cubic Ba2InReO6 (space group Fm-3m) / DFT (r2SCAN) / T_Curie: 236 K / T_MFA: 296 K / Weiss temperature: 296 K / width of the magnon spectrum: 103 meV
rhombohedral indium monosulfide (space group R3m) / DFT (r2SCAN) / volume per atom: 27 Å^3/atom [measured: InS (Pnnm): volume 23.29 Å³/atom (diffraction)]
monoclinic Zn2NiSeO6 (space group C2/c) / r2SCAN+U / conduction-band effective mass: 0.33 m_e
Zr4NbC5 (space group I4/mmm) / DFT (r2SCAN) / CIELAB lightness L*: 72 / a*: -1 / CIE b*: 4 / CIELAB chroma C*: 4
TiN (100) (Fm-3m)/LaSF (001) (P4/nmm) / r2SCAN+rVV10 / closest atomic contact across the interface: 2.83 Å / interface dipole barrier: -1.49 eV
monoclinic Cs2BaThS4 (space group P2/m) / r2SCAN+rVV10 / energy above the ground-state hull: 0.0 meV atom⁻¹ / cohesive energy (E_coh): 4.87 eV/atom / mass density: 4.69 g/cc / ΔHf (incl. SOC): -2.069 eV/atom
tetragonal La2Cu (space group I4/mmm) / DFT (r2SCAN) / compression modulus: 40 GPa
Ca2NbN3 (space group C2/c) / r2SCAN+D3(BJ)-ATM (remark: without LO-TO splitting) / ω_max(Γ): 764 1/cm